[HSE06] Ra2In2O5 [Ima2, No. 46], indium vacancy, site 4b at 0.25 0.56 0.02: transition level above valence band (+2/+1) = 0.29 eV, transition level below conduction band (+2/+1) = 1.60 eV, transition level above valence band (+1/0) = 0.73 eV, transition level below conduction band (+1/0) = 1.15 eV, transition level above valence band (0/-1) = 1.34 eV, transition level below conduction band (0/-1) = 0.55 eV
[r2SCAN+SOC] stannite Ag2CdGeSe4 [I-42m], electrons (remark: The undoped crystal's own electrons and holes change the coefficient by 10 μV/K or more up to 10¹⁸ per cm³ at 600 K and up to 10¹⁹ at 900 K, and the second set's often at heavier doping and lower temperature too. Those values hang on the gap, and on giving electrons and holes the same relaxation time. r2SCAN usually makes a gap too narrow. HSE06 gives these bands a gap of 0.81 eV): highest power factor over relaxation time (with a coefficient of at least 100 microvolt per K, 900 K) = 5.2 ×10¹⁰ W/(m K² s)
[HSE06+SOC] Ca4Ta6O19 [I23], holes: Seebeck coefficient at 600 K (doping 1e+18 per cm³) = 798 μV/K, Seebeck coefficient at 600 K (doping 1e+19 per cm³) = 600 μV/K, Seebeck coefficient at 600 K (doping 1e+20 per cm³) = 402 μV/K, Seebeck coefficient at 600 K (doping 1e+21 per cm³) = 207 μV/K
[r2SCAN] Ni3Si2 [Pnma, No. 62]: interband ε2 (0.5 eV) = 100, interband ε2 (0.75 eV) = 55, interband ε2 (1 eV) = 30, interband ε2 (1.25 eV) = 22, interband ε2 (1.5 eV) = 20, interband ε2 (2 eV) = 15
[r2SCAN] CuGaSeS [Cc, No. 9]: rms displacement at 298 K (Cu, a) = 0.121 Å, rms displacement at 298 K (Cu, b) = 0.121 Å, rms displacement at 298 K (Cu, c) = 0.122 Å, rms displacement at 298 K (Ga, a) = 0.095 Å, rms displacement at 298 K (Ga, b) = 0.094 Å, rms displacement at 298 K (Ga, c) = 0.093 Å
[r2SCAN] AgRu2O4 [Pnma]: shear modulus = 56 GPa, Young's modulus = 152 GPa
[r2SCAN] Hf5ZrZn2O2 [Amm2, No. 38], at 16 GPa: density of states within about 0.2 eV of the Fermi level = 0.555 states/eV per atom
[HSE06] K2B2S5 [Pnma, No. 62]: computed least direct gap = 4.03 eV, density = 1.78 g/cm³, energy above competing phases = 3 meV/atom
[r2SCAN] Sc2TaAl9 [P4/mmm]: permittivity at 633 nm (ε1) = -3.2, permittivity at 633 nm (ε2) = 19
[Boltzmann equation in r2SCAN] Li2SiSe3 [Cmc21, No. 36]: share of the lattice thermal conductivity that is tunnelling between modes at 300 K by the Boltzmann equation in r2SCAN = 3.28 %, ratio of the best direction's lattice thermal conductivity to the worst's at 300 K by the Boltzmann equation in r2SCAN = 1.48, lattice thermal conductivity in its worst direction at 300 K by the Boltzmann equation in r2SCAN = 2.74 W/(m K), mean width of the phonons, as a share of their frequency, at 300 K by the Boltzmann equation in r2SCAN = 2.16 %, mean lattice thermal conductivity at 300 K by the Boltzmann equation in r2SCAN = 3.38 W/(m K)
[r2SCAN+U] ZnUF6 [C2/m, No. 12]: magnetisation = 0.17 T
[HSE06] CdAlAsSe [R3m, No. 160], cadmium vacancy (remark: further charges may be stable): transition level above valence band (-1/-2) = 1.07 eV, transition level below conduction band (-1/-2) = 0.94 eV
[HSE06] CsCuCl2F [Fmmm, No. 69]: sizes of the largest moments within atomic spheres (Cu) = 0.71 μB
[r2SCAN+D3(BJ)-ATM] CaGe2O5 [P-1], +1% biaxial strain in the (100) plane: volume = 11.4 Å³ per atom [experimental value: unstrained CaGe2O5 (P-1): volume 11.35 Å³/atom (diffraction)]
[r2SCAN] Rb2Li2HfS4 [C2/m, No. 12]: mean electron mass = 0.60 electron masses
[r2SCAN+U] MgNiMnF6 [P-31c, No. 163]: net moment = 0.33 μB per atom